DFT results

barium tin antimonide (BaSnSb2) [I4/mcm]; r2SCAN+rVV10; reflectance (450 nm): 46 %; reflectance (550 nm): 45 %; reflectance (633 nm): 46 %; reflectance (650 nm): 46 %
beta-MnO2 [P42/mnm], +1.5% biaxial strain in the (001) plane, other dimensions held; HSE06; calculated band gap: 1.64 eV [measured: unstrained MnO2 (P42/mnm): band gap 0.26 eV (powder)]
AgGeSbO5 [C2/c], at 300 K; r²SCAN; lattice thermal conductivity within one 100 nm grain (a): 2.5 W/(m K); lattice thermal conductivity within one 100 nm grain (b): 2.0 W/(m K); lattice thermal conductivity within one 100 nm grain (c): 2.3 W/(m K)
B2 YMg; LDA; density of states within about 0.2 eV of the Fermi level: 1.211 states/eV per atom; mean Fermi velocity: 2.801 10⁵ m/s; shear modulus (Hill average): 21.64 GPa; Young's modulus (Hill average): 56.15 GPa; elastic constant C11: 56.49 GPa; elastic constant C12: 41.09 GPa [measured: shear modulus 26.8 GPa (Voigt average from measured stiffnesses), C11 53.3 GPa, C12 36.4 GPa]
Bi3B5O12 [Pnma]; r2SCAN shifted to the HSE06 gap + spin-orbit coupling; refractive index at 589 nm (along a): 1.98; refractive index at 589 nm (along b): 2.03; refractive index at 589 nm (along c): 2.07
iron palladium antimonide (FePd3Sb8) [R-3]; HSE06; calculated band gap: 0.00 eV
MgKBO3 [P213], hole transport; r2SCAN + spin-orbit coupling (remark: The holes are so heavy that they may hop rather than move in bands, which the calculation assumes); Seebeck coefficient at 900 K (doping 1e+18 per cm³): 833 μV/K; Seebeck coefficient at 900 K (doping 1e+19 per cm³): 634 μV/K; Seebeck coefficient at 900 K (doping 1e+20 per cm³): 435 μV/K; Seebeck coefficient at 900 K (doping 1e+21 per cm³): 234 μV/K
ScMg2HfPd4 intermetallic [R-3m]; r²SCAN; field gradient Vzz (Sc): -0.02 ×10²¹ V/m²; field gradient Vzz (Mg): -0.03 ×10²¹ V/m²; field gradient Vzz (Hf): 1.15 ×10²¹ V/m²; field gradient's asymmetry (Hf): 0.00; quadrupole coupling size (Hf): 93.5 MHz; highest NQR line (Hf): 20.0 MHz
Ta2NbRu3 [Pmma]; r²SCAN; elastic constant (C11): 389 GPa; elastic constant (C12): 164 GPa; elastic constant (C13): 226 GPa; elastic constant (C22): 431 GPa; elastic constant (C23): 191 GPa; elastic constant (C33): 381 GPa
I4/mmm In(110) on Pbcn AlTaO4(010); r2SCAN+rVV10; shortest distance across: 2.58 Å; interface dipole: 0.14 eV
lithium strontium indium bromide (LiSr2InBr6) [R3]; r2SCAN+rVV10; mean Bader charge (Li): 0.92 e; mean Bader charge (Sr): 1.60 e; mean Bader charge (In): 0.71 e; mean Bader charge (Br): -0.80 e
La3Ni2RhPt6 intermetallic [R-3m]; r²SCAN; states at the Fermi level: 0.59 per eV per atom
bismuth manganese aluminum oxide (BiMnAlO5) [Pbam]; r2SCAN+U; field gradient Vzz (Bi): -5.53 ×10²¹ V/m²; field gradient's asymmetry (Bi): 0.69; quadrupole coupling size (Bi): 56.4 MHz; highest NQR line (Bi): 9.03 MHz; field gradient Vzz (Mn): -2.91 ×10²¹ V/m²; field gradient's asymmetry (Mn): 0.20
uranium(V,VI) oxide (U3O8) [P-31m]; BEEF-vdW (remark: doubtful: it includes the strain energy of another functional's geometry); energy relative to the Cmmm structure: 263.8 meV/atom
Ba6IrPd2Au intermetallic [R3]; r²SCAN; formation energy: -0.44 eV per atom
thallium uranium vanadium sulfide (Tl2UV2S6) [C2/m]; r²SCAN; nearest neighbours (V–S): 2.43 Å; nearest neighbours (U–S): 2.62 Å; nearest neighbours (Tl–S): 3.15 Å
Bi2Al4O9 [Pbam]; r²SCAN; strongest infrared line: 474 cm-1; strongest infrared line's intensity: 2091 km/mol; total infrared intensity: 12689 km/mol; highest polar longitudinal frequency: 948 cm-1
ordered CdS0.75Se0.25 [Pmm2]; r2SCAN+rVV10; volume: 22.5 Å³ per atom
ordered In0.2Al0.8P0.2As0.8 [Imm2]; MACE-MPA-0 (machine-learned potential); formation energy: -0.45 eV per atom
titanium platinum nickel silicide (Ti2PtNiSi2) [R3m], ε_[11-20] = +2.4%, uniaxial; WC; calculated smallest direct gap: 1.199 eV
In3AlNP3 [Cm], under +3.6% shear between [100] and [010]; PET-MAD-S 1.6 (machine-learned potential); lowest optical phonon at the zone centre (negative if imaginary): 59.74 cm⁻¹
Hg2AgBSe4 [I-4]; HSE06 + spin-orbit coupling; undoped Seebeck coefficient (300 K): -718 μV/K; undoped Seebeck coefficient (600 K): -406 μV/K; undoped Seebeck coefficient (900 K): -269 μV/K
InSiS3 [C2/m], T/K = 300; r2SCAN+rVV10; median speed (heat carriers along the best direction): 2.3 km/s; median lifetime (heat carriers along the best direction): 2.9 ps
Ca3Zn7Ga4 intermetallic [C2/m]; r²SCAN; width of hyperbolic range: 0.00 eV; mean interband ε2 from 800 to 2500 nm: 43